HfTi3O8 [Cm], -1.5% biaxial strain in the (100) plane | PW91 | theoretical band gap: 2.80 eV
trigonal Mg3Sb2 [P-3m1, #164], at 1 GPa | HSE06@PBE | theoretical band gap: 0.62 eV; vs experimental value: Mg3Sb2 (α, P-3m1) at ambient pressure: band gap = 0.82 eV (298 K)
tetragonal LiZnPS4 [I-4, #82], at 3 GPa | HSE06 | theoretical band gap: 3.64 eV; vs experimental value: LiZnPS4 (I-4) at ambient pressure: optical gap = 3.38 eV (at an unstated temperature)
trigonal LuAl3Se6 [P-31c, #163] | HSE06 | theoretical band gap: 3.98 eV
orthorhombic TlBaO2Br [Cmcm, #63] | HSE06 | theoretical band gap: 1.36 eV
cubic PbCl2 [Fm-3m, #225] | PBE | theoretical band gap: 3.42 eV; vs experimental value: PbCl2 (orthorhombic, Pnma): band gap = 4.86 eV (5 K, from n=1 and n=2 excitons, assumed hydrogenic, exciton series)
delafossite CuGaO2, +2% biaxial strain in the (0001) plane | GLLB-SC | theoretical band gap: 2.01 eV; vs experimental value: unstrained CuGaO2 (R-3m): band gap = 2.55 eV (powder, optical absorption)
tetragonal TaRu2Al [P4/mmm, #123], +1.5% shear strain between [100] and [001] | PBE | theoretical band gap: 0.00 eV
tetragonal KCrSe [P4/nmm, #129] | r2SCAN | theoretical band gap: 0.00 eV
YFeWO6 [Pna21] | r²SCAN+U | theoretical band gap: 2.68 eV
HgCdSe2, (11-20) film, about 9 Å thick, with S for the outermost Se | PBEsol | theoretical band gap: 1.10 eV
orthorhombic CsLiHgCl4 [Ama2, #40] | r²SCAN+rVV10 | theoretical band gap: 3.55 eV